monoclinic ScGaAl2O6 (scandium gallium aluminum oxide) (No. 15), electrons as charge carriers by r²SCAN + spin-orbit coupling → Seebeck coefficient at 900 K (doping 1e+18 per cm³) -690 μV/K, Seebeck coefficient at 900 K (doping 1e+19 per cm³) -493 μV/K, Seebeck coefficient at 900 K (doping 1e+20 per cm³) -309 μV/K, Seebeck coefficient at 900 K (doping 1e+21 per cm³) -170 μV/K
La3MgAlS7 (P63), Al vacancy by r²SCAN with HSE06 band edges (remark: further charges may be stable) → unpaired electrons (charge +3) 0.00, unpaired electrons (charge +2) 1, unpaired electrons (charge +1) 0.00, unpaired electrons (charge -1) 0.00, unpaired electrons (charge -3) 0.00
cubic Th-Pt-Sn compound ThPtSn (No. 216) by r2SCAN → volume 26.2 Å³/atom
tetragonal W-Fe-Pt compound WFe2Pt9 (No. 123) by r2SCAN → electrons per atom (filled shells, W 5d) 4.8, band centre from the Fermi level (filled shells, W 5d) -4.19 eV, electrons per atom (filled shells, Fe 3d) 6.4, band centre from the Fermi level (filled shells, Fe 3d) -4.18 eV, electrons per atom (filled shells, Pt 5d) 9.0, band centre from the Fermi level (filled shells, Pt 5d) -3.94 eV
Er5S7 (C2/m) by r2SCAN → elastic constant (C46) -0.6 GPa
KNaTlCl3 (P21/m) by r²SCAN+rVV10 → electrons per atom (filled shells, K 3p) 6.0, band centre from the valence band top (filled shells, K 3p) -11.77 eV, electrons per atom (filled shells, Tl 6s) 1.9, band centre from the valence band top (filled shells, Tl 6s) -3.01 eV, electrons per atom (filled shells, Tl 6p) 0.8, electrons per atom (filled shells, Cl 3p) 5.7
cubic zirconium dodecaboride (No. 225) by PBEsol → formation energy -0.23 eV/atom
rhombohedral MgAl3Ge3 (magnesium aluminum germanide) (No. 148) by r2SCAN → elastic constant (C11) 119 GPa, elastic constant (C12) 46.2 GPa, elastic constant (C13) 25.2 GPa, elastic constant (C33) 73.1 GPa, elastic constant (C44) 18.8 GPa, elastic constant (C14) 0.5 GPa
triclinic Sn7GeW8O33 (No. 1) by r²SCAN+U → formation energy -1.96 eV/atom
cubic gold diantimonide (No. 205) by r2SCAN → zero point swelling 0.28 % of volume, volume at 300 K 25.71 Å³/atom, density at 300 K 9.48 g/cm³, static bulk modulus 81 GPa, bulk modulus at 0 K 80 GPa, bulk modulus at 300 K 77 GPa; vs measured: volume = 24.60 Å³/atom (diffraction), density = 9.89 g/cm³ (pyrite type, X-ray density)
triclinic silver ditungstate (No. 2), Ag self-interstitial, in equilibrium with the competing phases the host would decompose into by r²SCAN with HSE06 band edges (remark: further charges may be stable) → formation energy with Fermi level at valence band top (charge +1) -0.52 eV, formation energy with Fermi level at valence band top (charge -1) 5.76 eV
hexagonal molybdenum mononitride (No. 194) by LDA → density of states within about 0.2 eV of the Fermi level 0.394 states/eV per atom